Computed values

## ordered Hf0.5Ti0.5F3 (Fm-3m)
PBEsol+DMFT results
theoretical band gap: 2.55 eV

## MgWIr2 (P4/mmm)
r2SCAN meta-GGA results
shear modulus: 131 GPa
Young's modulus: 325 GPa
Poisson ratio: 0.24
density: 16.4 g/cm³
hydrostatic bulk modulus: 205 GPa
universal anisotropy index: 0.53

## La(H2PO2)3·H2O (P-1)
HSE06 hybrid DFT results
theoretical layer band gap: 6.55 eV

## SrTi3O4 (Ama2)
r2SCAN+U results
largest atomic moment: 0.71 μB
magnetisation: 0.00 T

## Ta3WMo2 (P4/mmm)
r2SCAN meta-GGA results
unscreened plasma energy of free electrons: 7.60 eV
least unscreened plasma energy over polarisations: 7.08 eV
lowest plasmon: 14.95 eV
plasmonic quality −ε1/ε2 at 633 nm: 0.20
sunlight absorbed by an opaque piece: 34 %
daylight through a 10 nm film: 27 %

## Ir2NbAl (Fm-3m)
DFT (PBEsol) results
formation energy: -0.49 eV/atom

## Ba2In2Bi2Sb (C2/m)
r2SCAN+rVV10 results
theoretical band gap: 0.00 eV

## Co2FeGa (Fm-3m)
r2SCAN+DMFT at 600 K with a fixed double counting results
magnetic ions' share of the states at the poorer edge of the gap by DMFT, taken as 0 if there is no gap or a wide band sets it: 0.00 %
mean lasting moment of the Fe atoms by DMFT: 2.61 μB

## Sc2SbS7 (C2)
r2SCAN+rVV10 results
density: 3.11 g/cm³
cohesive energy: 4.38 eV/atom

## YInSnCl6 (P312)
r2SCAN+rVV10 results
electron density of states mass: 3.6 m_e
effective density of conduction states at 300 K: 1.7e+20 per cm³
distance to the next conduction band: 0.06 eV
hole mass: 1.5 m_e
hole density of states mass: 1.7 m_e
effective density of valence states at 300 K: 5.6e+19 per cm³

## Na2Pb3US6 (C2/m)
r2SCAN+rVV10 results
formation energy: -1.17 eV/atom

## RbZn2BO3Cl2 (R32)
r2SCAN+D4 results
static dielectric constant: 4.7

## ZrPdAl (P63/mmc)
r2SCAN meta-GGA results
states at the Fermi level: 0.54 per eV per atom

## SrLa2AlN (P4/mmm)
r2SCAN+rVV10 results
shear modulus: 40.7 GPa
Young's modulus: 100 GPa
Poisson ratio: 0.23
density: 5.03 g/cm³
hydrostatic bulk modulus: 61.1 GPa
universal anisotropy index: 0.06

## ScPtPd2 (P4/mmm)
HISS results
lowest optical phonon at the zone centre (negative if imaginary): 125.5 cm⁻¹

## ScMoO4(011) slab (Pbcn), O-terminated, with O and 2 O beneath
r2SCAN+U results
filled surface states above valence top: 0.45 eV
tensile surface stress averaged over directions: -0.6 N/m

## GdPtP (P-6m2), (11-20) surface, 10.3 Å film
HSE06 hybrid DFT results
remark: doubtful: it includes the strain energy of another functional's geometry
surface energy: 1.49 J/m2

## Rb2Np3O8(TeO3)2 (P-1)
r2SCAN+U results
energy above hull: 0.0 meV/atom
density: 6.01 g/cm³

## SbOF3 (P212121), absolute temperature 300 K
r2SCAN meta-GGA results
cubic forces at classical thermal displacements percent of harmonic: 16
four phonon percent of heat carrying phonons scattering: 18
tunnelling percent of conductivity: 17

## C4H9N5 (C2/c), -1% biaxial strain in the (001) plane
r2SCAN+D3(BJ) results
volume: 8.4 Å³/atom
experiment: unstrained C4H9N5 (C2/c): volume = 8.69 Å³/atom (150 K, diffraction)

## BaNi2Ga9 (P6/mmm)
r2SCAN meta-GGA results
quadrupole coupling size (Ni): 5.23 MHz
highest NQR line (Ni): 2.61 MHz

## Sb2O3(100) (valentinite structure) covered by Hf(0001)
r2SCAN+rVV10 with HSE06 band edges results
electron barrier: 1.01 eV

## P4/nmm SrHCl(001) on P4/nmm SnO(001)
r2SCAN+rVV10 results
work of separation: 0.18 J/m²
shortest distance across: 3.58 Å
interface dipole: 0.12 eV

## ordered W0.5Mo0.5Rh3 (P-6m2)
r2SCAN meta-GGA results
states at Fermi level with spin-orbit coupling: 0.81 per eV per atom